Crystal; Symmetry; Case; Method; Remark; Result; lab value
Tl/In₂AsP (001) interface; -; -; r2SCAN; -; interfacial energy γ 0.62 J m⁻²; -
C₁₀H₈CdN₂O₄S; P4̄2₁m; hole carriers; r2SCAN + SOC; -; "maximum PF/τ at 300 K 8.0 ×10¹⁰ W/(m K² s); maximum PF/τ at 600 K 11 ×10¹⁰ W/(m K² s); maximum PF/τ at 900 K 12 ×10¹⁰ W/(m K² s)"; -
bismuth sesquioxide; Fdd2; -; PET-OMat-S (machine-learned potential); -; V/N 25 Å³/atom; Bi2O3 (P-421c): volume = 16.88 Å³/atom (diffraction)
PdAu; Pmma; (100) slab, film thickness 11.7 Å; r2SCAN+SOC; -; average DOS within approximately ±0.2 eV of the Fermi level 0.754 states/eV per atom; -
BiRhTe; P2₁/c; -; r2SCAN; -; ΔHf -0.4 eV/atom; -
CaPd₅Au₇; Imm2; -; r2SCAN; -; electronic DOS at the Fermi energy 0.42 per eV per atom; -
P₂O₂Se; I4/mmm; -; r2SCAN; -; V/N 13 Å³/atom; -
LaIn; Cmcm; -; r2SCAN; -; "Drude plasma energy ħΩ_p 2.29 eV; r.m.s. Fermi speed 3.80 ×10⁵ m/s; resistivity–mean free path product (ρλ) 37.7 ×10⁻¹⁶ Ω m²; ωp,min 2.12 eV; maximum plasma energy ħω_p 2.37 eV; ρ × λ (best axis) 34.7 ×10⁻¹⁶ Ω m²"; -
Ni₃Sn; Pmmn; (010) slab, top layer half a plane of NiSn, then 2 Ni; r2SCAN; -; surface energy 1.9 J m⁻²; -
Sc₂Pt₃Al; R3̄m; -; r2SCAN; -; "volume-specific absorption cross-section σ_abs/V of a small sphere in H₂O (400–700 nm) 15 μm²/μm³; volume-specific absorption cross-section σ_abs/V of a small sphere in H₂O (700–1350 nm) 4.6 μm²/μm³"; -
MgZn₃O₄; Cm; -; HSE06; -; calculated bandgap 3.1 eV; MgZn3O4 (alloy, P63mc): band gap = 3.83 eV (film, optical absorption)
AuAsSe; Cm; -; r2SCAN+rVV10; -; "volume-specific absorption cross-section σ_abs/V of a small sphere in H₂O (400–700 nm) 14 μm²/μm³; volume-specific absorption cross-section σ_abs/V of a small sphere in H₂O (700–1350 nm) 3.6 μm²/μm³"; -
Ag2AuCu2; Cm; -; PET-OMAD-S (machine-learned potential); -; ΔHf 0.0 eV/atom; -
HoTl₃; Pm3̄m; (111) slab, film thickness 10.8 Å; PBEsol; doubtful; spin polarization ratio near the Fermi energy -72.33 %; -
TaNbC₂; R3̄m; -; r2SCAN; -; "unscreened free-carrier plasma energy ħω_p 7.29 eV; lowest bare plasma energy over all polarisations 6.83 eV; energy of the lowest plasmon mode 18.35 eV; −ε1/ε2 at 633 nm 0.67; total solar absorptance of an opaque surface 34 %; daylight transmittance of a 10 nm film 45 %"; -
Ti₃GaN; Pm3̄m; -; r2SCAN; -; "real dielectric function ε1(633 nm) 16; imaginary dielectric function ε2(633 nm) 19"; -
BaOsFeO₆; P312; neutral interstitial F (Fᵢ), cell size N_atoms = 27; r2SCAN+rVV10; doubtful; highest spin moment of any atom 3.127 μB; -
VFe3Si2; P-3m1; -; r2SCAN+DMFT at 600 K with a fixed double counting; -; "magnetic-ion character at the poorer band edge in DMFT, set to 0 if gapless or if a wide band determines the gap 0.00 %; mean long-time local moment on iron in dynamical mean-field theory 0.39 μB"; -
ZnSnAs2; R3m; -; HSE06 + SOC; -; "conductivity-to-relaxation-time ratio (undoped, a direction, 300 K) 0.36 ×10¹⁸ per Ω m s; conductivity-to-relaxation-time ratio (undoped, a direction, 600 K) 1.6 ×10¹⁸ per Ω m s; conductivity-to-relaxation-time ratio (undoped, a direction, 900 K) 3.5 ×10¹⁸ per Ω m s; intrinsic σ/τ along c at 300 K 0.20 ×10¹⁸ per Ω m s; intrinsic σ/τ along c at 600 K 0.85 ×10¹⁸ per Ω m s; intrinsic σ/τ along c at 900 K 2.1 ×10¹⁸ per Ω m s"; -
Mn₃Co₂₀B₆; Fm3̄m; -; r2SCAN; -; "orientation-averaged linear CTE (100 K) 6.6 ppm/K; orientation-averaged linear CTE (200 K) 11.1 ppm/K; orientation-averaged linear CTE (300 K) 12.8 ppm/K; orientation-averaged linear CTE (400 K) 13.7 ppm/K; orientation-averaged linear CTE (500 K) 14.1 ppm/K; orientation-averaged linear CTE (700 K) 14.7 ppm/K"; -
Ti₂WZn; P4/mmm; -; r2SCAN; -; bulk elastic modulus 147 GPa; -
MgMnPt₄Ga₂; C2/m; -; r2SCAN; -; magnetic moment at the Mn site 4.01 μB; -
BaSr₂Ga; Cmcm; -; r2SCAN; -; "Vzz at the Ba nucleus -9.07 ×10²¹ V/m²; asymmetry parameter η of the Ba EFG tensor 0.06; magnitude of the Ba quadrupole coupling constant 51.8 MHz; highest-frequency Ba NQR line 25.9 MHz; Vzz at the Sr nucleus 3.18 ×10²¹ V/m²; asymmetry parameter η of the Sr EFG tensor 0.57"; -
Ta2CrFeRu2; C2/m; +4.5% uniaxial strain along [100], other dimensions held; PBEsol; -; "average DOS within approximately ±0.2 eV of the Fermi level 1.121 states/eV per atom; spin polarization ratio near the Fermi energy -13.91 %; highest spin moment of any atom 1.610 μB; energy difference ΔE with respect to the unstrained lattice 34.47 meV/atom; uniaxial stress σ (positive in tension) 16.57 GPa"; -